DFT results

DFT (r2SCAN) run on ReTeS (space group F-43m) finished: rigidity modulus = 48.6 GPa, modulus of elasticity in tension = 121 GPa, Poisson ratio (ν) = 0.25, crystallographic density D_x = 8.82 g/cm3, bulk modulus B = 80.3 GPa, universal anisotropy factor A_U = 0.10
DFT (r2SCAN) run on Ba2Zn4Ga3Al (space group P-4m2) finished: rigidity modulus = 35.5 GPa, modulus of elasticity in tension = 86.9 GPa, Poisson ratio (ν) = 0.23, crystallographic density D_x = 5.83 g/cm3, bulk modulus B = 52.8 GPa, universal anisotropy factor A_U = 0.58
DFT (r2SCAN) run on hexagonal Ni3Sn finished: rigidity modulus = 74 GPa, modulus of elasticity in tension = 197 GPa
r2SCAN+rVV10 run on RbBeAs (space group P63/mmc) finished: rigidity modulus = 33 GPa, modulus of elasticity in tension = 78 GPa
DFT (r2SCAN) run on CaZnAl (space group Imm2) finished: rigidity modulus = 39.8 GPa, modulus of elasticity in tension = 95.3 GPa, Poisson ratio (ν) = 0.20, crystallographic density D_x = 3.40 g/cm3, bulk modulus B = 52.4 GPa, universal anisotropy factor A_U = 0.23
DFT (r2SCAN) run on CoAlCr4S8 (space group F-43m) finished: rigidity modulus = 43.6 GPa, modulus of elasticity in tension = 114 GPa, Poisson ratio (ν) = 0.30, crystallographic density D_x = 3.72 g/cm3, bulk modulus B = 96.6 GPa, universal anisotropy factor A_U = 0.19
r2SCAN+U run on AlTiV2O6 (space group R3) finished: rigidity modulus = 90.6 GPa, modulus of elasticity in tension = 239 GPa, Poisson ratio (ν) = 0.32, crystallographic density D_x = 4.58 g/cm3, bulk modulus B = 218 GPa, universal anisotropy factor A_U = 0.15
DFT (r2SCAN) run on Pt2B (space group Fddd) finished: rigidity modulus = 54.7 GPa, modulus of elasticity in tension = 153 GPa, Poisson ratio (ν) = 0.40, crystallographic density D_x = 16.9 g/cm3, bulk modulus B = 241 GPa, universal anisotropy factor A_U = 7.2
DFT (r2SCAN) run on Ca9Mn2N8 (space group Cm) finished: rigidity modulus = 37.6 GPa, modulus of elasticity in tension = 93.9 GPa, Poisson ratio (ν) = 0.25, crystallographic density D_x = 3.01 g/cm3, bulk modulus B = 54.2 GPa, universal anisotropy factor A_U = 1.4
DFT (r2SCAN) run on RbAuO (space group I4/mmm) finished: rigidity modulus = 13.0 GPa, modulus of elasticity in tension = 34.1 GPa, Poisson ratio (ν) = 0.32, crystallographic density D_x = 6.86 g/cm3, bulk modulus B = 30.7 GPa, universal anisotropy factor A_U = 1.2
DFT (r2SCAN) run on TiPd2Ag (space group P4/mmm) finished: rigidity modulus = 40.0 GPa, modulus of elasticity in tension = 111 GPa, Poisson ratio (ν) = 0.38, crystallographic density D_x = 9.75 g/cm3, bulk modulus B = 158 GPa, universal anisotropy factor A_U = 6.3
DFT (r2SCAN) run on rhombohedral molybdenum diboride finished: rigidity modulus = 237 GPa, modulus of elasticity in tension = 567 GPa [lab value: MoB2 (phase not stated): Young's modulus = 569 GPa]
DFT (r2SCAN) run on Mg2Zr3Rh3 (space group P63/mcm) finished: rigidity modulus = 36.0 GPa, modulus of elasticity in tension = 98.7 GPa, Poisson ratio (ν) = 0.37, crystallographic density D_x = 7.24 g/cm3, bulk modulus B = 127 GPa, universal anisotropy factor A_U = 0.18
r2SCAN+rVV10 run on C24H24N2O8 (space group P-1) finished: rigidity modulus = 4.6 GPa, modulus of elasticity in tension = 12.1 GPa, Poisson ratio (ν) = 0.32, crystallographic density D_x = 1.51 g/cm3, bulk modulus B = 9.6 GPa, universal anisotropy factor A_U = 4.2
DFT (r2SCAN) run on NiO (space group Fm-3m) finished: rigidity modulus = 101 GPa, modulus of elasticity in tension = 262 GPa [lab value: shear modulus = 90.8 GPa (at 298 K, from the elastic constants), Young's modulus = 220 GPa (298 K, fully dense)]
DFT (r2SCAN) run on SrLaMgTaO6 (space group Pc) finished: rigidity modulus = 83.0 GPa, modulus of elasticity in tension = 210 GPa, Poisson ratio (ν) = 0.27, crystallographic density D_x = 6.90 g/cm3, bulk modulus B = 149 GPa, universal anisotropy factor A_U = 0.11